{"formula": "Hf4SnC2Te", "sg": "P-6m2", "xc": "DFT (r2SCAN)", "energy above the convex hull [meV atom⁻¹]": 51, "atomisation energy per atom [eV per atom]": 6.64, "electronic density of states at the Fermi level N(EF) [per eV per atom]": 0.28, "band value of the electronic specific heat coefficient [mJ/(mol K²)]": 5.28, "density [g/cm³]": 11.69, "ΔHf (incl. SOC) [eV per atom]": -0.861}
{"formula": "Zn5NiSe8", "sg": "F-43m", "xc": "PBEsol+DMFT", "γel [mJ/(mol K²)]": 32.23}
{"formula": "In4S3", "sg": "Pnnm", "xc": "r2SCAN+rVV10", "isochoric heat capacity CV at T = 50 K [J/(mol K)]": 71.4, "isochoric heat capacity CV at T = 100 K [J/(mol K)]": 119.0, "isochoric heat capacity CV at T = 200 K [J/(mol K)]": 155.4, "isochoric heat capacity CV at T = 298 K [J/(mol K)]": 165.2, "isochoric heat capacity CV at T = 600 K [J/(mol K)]": 172.2, "isochoric heat capacity CV at T = 1000 K [J/(mol K)]": 173.6}
{"formula": "dinickel silicide (Ni2Si)", "sg": "Pmmn", "case": "(010) slab, thickness t = 7.5 Å", "xc": "PBEsol+DMFT", "γel [mJ/(mol K²)]": 5.433}
{"formula": "ZrGaSb", "sg": "Fdd2", "xc": "DFT (r2SCAN)", "energy above the convex hull [meV atom⁻¹]": 90, "atomisation energy per atom [eV per atom]": 4.26, "electronic density of states at the Fermi level N(EF) [per eV per atom]": 0.31, "band value of the electronic specific heat coefficient [mJ/(mol K²)]": 2.19, "density [g/cm³]": 7.62, "ΔHf (incl. SOC) [eV per atom]": -0.565}
{"formula": "tetragonal YC2", "sg": "I4/mmm", "xc": "DFT (r2SCAN)", "energy above the convex hull [meV atom⁻¹]": 53, "atomisation energy per atom [eV per atom]": 6.81, "electronic density of states at the Fermi level N(EF) [per eV per atom]": 0.25, "band value of the electronic specific heat coefficient [mJ/(mol K²)]": 1.74, "density [g/cm³]": 4.49, "measured": "cohesive energy 6.81 eV per atom (tetragonal, atomization energy from thermochemical data at 298 K), Sommerfeld coefficient 2.79 mJ/(mol K²) (by heat capacity), density 4.53 g/cm³ (tetragonal, theoretical)"}
{"formula": "HfRhCuGa", "sg": "F-43m", "xc": "DFT (r2SCAN)", "energy above the convex hull [meV atom⁻¹]": 97, "atomisation energy per atom [eV per atom]": 5.20, "electronic density of states at the Fermi level N(EF) [per eV per atom]": 0.54, "band value of the electronic specific heat coefficient [mJ/(mol K²)]": 5.08, "density [g/cm³]": 11.41, "ΔHf (incl. SOC) [eV per atom]": -0.568}
{"formula": "Ca2Cu2Ga", "sg": "Immm", "xc": "PET-MAD, by thermodynamic integration", "m.p. (universal ML force field) [K]": 798, "uMLIP-predicted latent heat of melting [kJ/mol]": 48.0, "volume change on melting (universal potential) [%]": 5.7}
{"formula": "CrMn2CuN", "sg": "P-4m2", "xc": "DFT (r2SCAN)", "energy above the convex hull [meV atom⁻¹]": 99, "atomisation energy per atom [eV per atom]": 4.04, "electronic density of states at the Fermi level N(EF) [per eV per atom]": 0.34, "band value of the electronic specific heat coefficient [mJ/(mol K²)]": 4.00, "density [g/cm³]": 6.56}
{"formula": "Sc2TiN3", "sg": "P-3m1", "case": "keeping the Sc2HfN3 lattice", "xc": "PBEsol+DMFT", "γel [mJ/(mol K²)]": 3.762}
{"formula": "W2Ni3Pt4", "sg": "C2/m", "xc": "DFT (r2SCAN)", "energy above the convex hull [meV atom⁻¹]": 0.0, "atomisation energy per atom [eV per atom]": 6.10, "electronic density of states at the Fermi level N(EF) [per eV per atom]": 0.44, "band value of the electronic specific heat coefficient [mJ/(mol K²)]": 9.36, "density [g/cm³]": 17.84, "ΔHf (incl. SOC) [eV per atom]": -0.238}
{"formula": "Nb3Ni3C", "sg": "Fd-3m", "xc": "DFT (r2SCAN)", "vibrational entropy S_vib at T = 50 K [J/(mol K)]": 15.4, "vibrational entropy S_vib at T = 100 K [J/(mol K)]": 61.6, "vibrational entropy S_vib at T = 200 K [J/(mol K)]": 142.8, "vibrational entropy S_vib at T = 298 K [J/(mol K)]": 200.9, "vibrational entropy S_vib at T = 600 K [J/(mol K)]": 314.3, "vibrational entropy S_vib at T = 1000 K [J/(mol K)]": 401.1}
{"formula": "HfWSi", "sg": "Pnma", "xc": "DFT (r2SCAN)", "lowest ω_opt(Γ) (< 0 if imaginary) [cm⁻¹]": 99.80, "direction-averaged CLTE at 300 K [ppm/K]": 5.811, "Grüneisen parameter at 300 K": 1.618, "Cp(300 K) [J/(mol K)]": 68.40, "entropy at 298.15 K [J/(mol K)]": 86.94}
{"formula": "Sn3NiN", "sg": "Cmcm", "xc": "PBEsol+DMFT", "γel [mJ/(mol K²)]": 4.805}
{"formula": "RhGeO4", "sg": "I4_1md", "xc": "DFT (r2SCAN)", "energy above the convex hull [meV atom⁻¹]": 23, "atomisation energy per atom [eV per atom]": 4.81, "electronic density of states at the Fermi level N(EF) [per eV per atom]": 0.13, "band value of the electronic specific heat coefficient [mJ/(mol K²)]": 1.80, "density [g/cm³]": 6.71}
{"formula": "MoGe2", "sg": "P6222", "xc": "PBEsol+DMFT", "γel [mJ/(mol K²)]": 0.981}
{"formula": "Ru3RhCo6", "sg": "P3m1", "xc": "PBEsol+DMFT", "γel [mJ/(mol K²)]": 102.7}
{"formula": "Rh6AuGa5", "sg": "Cmmm", "xc": "DFT (r2SCAN)", "energy above the convex hull [meV atom⁻¹]": 20, "atomisation energy per atom [eV per atom]": 4.78, "electronic density of states at the Fermi level N(EF) [per eV per atom]": 0.22, "band value of the electronic specific heat coefficient [mJ/(mol K²)]": 6.2, "density [g/cm³]": 11.55, "ΔHf (incl. SOC) [eV per atom]": -0.595}
{"formula": "BaRhIn6", "sg": "P4/mmm", "xc": "DFT (r2SCAN)", "energy above the convex hull [meV atom⁻¹]": 33, "atomisation energy per atom [eV per atom]": 3.19, "electronic density of states at the Fermi level N(EF) [per eV per atom]": 0.37, "band value of the electronic specific heat coefficient [mJ/(mol K²)]": 6.96, "density [g/cm³]": 7.37}
{"formula": "Sc3Ir2", "sg": "P-3m1", "xc": "DFT (r2SCAN)", "energy above the convex hull [meV atom⁻¹]": 31, "atomisation energy per atom [eV per atom]": 6.20, "electronic density of states at the Fermi level N(EF) [per eV per atom]": 0.68, "band value of the electronic specific heat coefficient [mJ/(mol K²)]": 8.05, "density [g/cm³]": 8.85, "ΔHf (incl. SOC) [eV per atom]": -0.920}
{"formula": "Lu2Nb2O7", "sg": "Fd-3m", "xc": "PBEsol+DMFT", "γel [mJ/(mol K²)]": 8.18}
{"formula": "MgCu3Zn3", "sg": "P63/m", "xc": "DFT (r2SCAN)", "energy above the convex hull [meV atom⁻¹]": 66, "atomisation energy per atom [eV per atom]": 2.63, "electronic density of states at the Fermi level N(EF) [per eV per atom]": 0.27, "band value of the electronic specific heat coefficient [mJ/(mol K²)]": 4.41, "density [g/cm³]": 7.33}
{"formula": "Mg2ZrSn", "sg": "P4/mmm", "xc": "DFT (r2SCAN)", "energy above the convex hull [meV atom⁻¹]": 18, "atomisation energy per atom [eV per atom]": 3.41, "electronic density of states at the Fermi level N(EF) [per eV per atom]": 0.37, "band value of the electronic specific heat coefficient [mJ/(mol K²)]": 3.44, "density [g/cm³]": 5.06, "ΔHf (incl. SOC) [eV per atom]": -0.314}
{"formula": "Fe5Rh", "sg": "Cmmm", "xc": "DFT (r2SCAN)", "energy above the convex hull [meV atom⁻¹]": 3, "atomisation energy per atom [eV per atom]": 4.90, "electronic density of states at the Fermi level N(EF) [per eV per atom]": 0.48, "band value of the electronic specific heat coefficient [mJ/(mol K²)]": 6.78, "density [g/cm³]": 8.59}
{"formula": "CaPdIn2", "case": "(001) film, about 8 Å thick, with Al for the outermost In", "xc": "PBEsol+DMFT", "γel [mJ/(mol K²)]": 4.768}
{"formula": "ErFe5P3", "sg": "Pnma", "xc": "DFT (r2SCAN)", "energy above the convex hull [meV atom⁻¹]": 10, "electronic density of states at the Fermi level N(EF) [per eV per atom]": 0.46, "band value of the electronic specific heat coefficient [mJ/(mol K²)]": 9.72, "density [g/cm³]": 7.58, "M_tot (excl. 4f) [μB per formula unit]": 0.00}
{"formula": "Sc8Co2In", "sg": "C2/m", "xc": "DFT (r2SCAN)", "energy above the convex hull [meV atom⁻¹]": 84, "atomisation energy per atom [eV per atom]": 4.17, "electronic density of states at the Fermi level N(EF) [per eV per atom]": 0.78, "band value of the electronic specific heat coefficient [mJ/(mol K²)]": 20.2, "density [g/cm³]": 4.15}
{"formula": "CdRh4Zn2Ge", "sg": "P4/mmm", "xc": "PBEsol+DMFT", "γel [mJ/(mol K²)]": 7.216}
{"formula": "YCr2B6", "sg": "Immm", "xc": "DFT (r2SCAN)", "energy above the convex hull [meV atom⁻¹]": 33, "atomisation energy per atom [eV per atom]": 5.91, "electronic density of states at the Fermi level N(EF) [per eV per atom]": 0.33, "band value of the electronic specific heat coefficient [mJ/(mol K²)]": 7.02, "density [g/cm³]": 5.17}
{"formula": "rubidium (Rb)", "sg": "Im-3m", "xc": "DFT (r2SCAN)", "EPC constant λ": 0.10, "superconducting Tc [K]": 0.00, "anisotropic superconducting transition temperature [K]": 0.00, "phonon-enhanced Sommerfeld coefficient [mJ/(K² mol of formula units)]": 2.2, "density of states at the Fermi level for both spins [per eV per atom]": 0.85, "unscreened plasma energy ħω_pl [eV]": 3.8, "measured": "Sommerfeld coefficient 2.41 mJ/(mol K²) (low-temperature calorimetry), plasma energy 3.65 eV (from optical plasma edge, core polarisation neglected)"}
{"formula": "ErRu2Ge2", "sg": "I4/mmm", "xc": "DFT (r2SCAN)", "vibrational entropy S_vib at T = 50 K [J/(mol K)]": 20.0, "vibrational entropy S_vib at T = 100 K [J/(mol K)]": 59.0, "vibrational entropy S_vib at T = 200 K [J/(mol K)]": 124.0, "vibrational entropy S_vib at T = 298 K [J/(mol K)]": 168.5, "vibrational entropy S_vib at T = 600 K [J/(mol K)]": 252.5, "vibrational entropy S_vib at T = 1000 K [J/(mol K)]": 315.5}
{"formula": "KEu2Cd2Sb3", "sg": "Pnma", "xc": "r2SCAN+rVV10", "energy above the convex hull [meV atom⁻¹]": 0.0, "atomisation energy per atom [eV per atom]": 2.94, "electronic density of states at the Fermi level N(EF) [per eV per atom]": 0.11, "band value of the electronic specific heat coefficient [mJ/(mol K²)]": 2.00, "density [g/cm³]": 6.43, "ΔHf (incl. SOC) [eV per atom]": -0.845}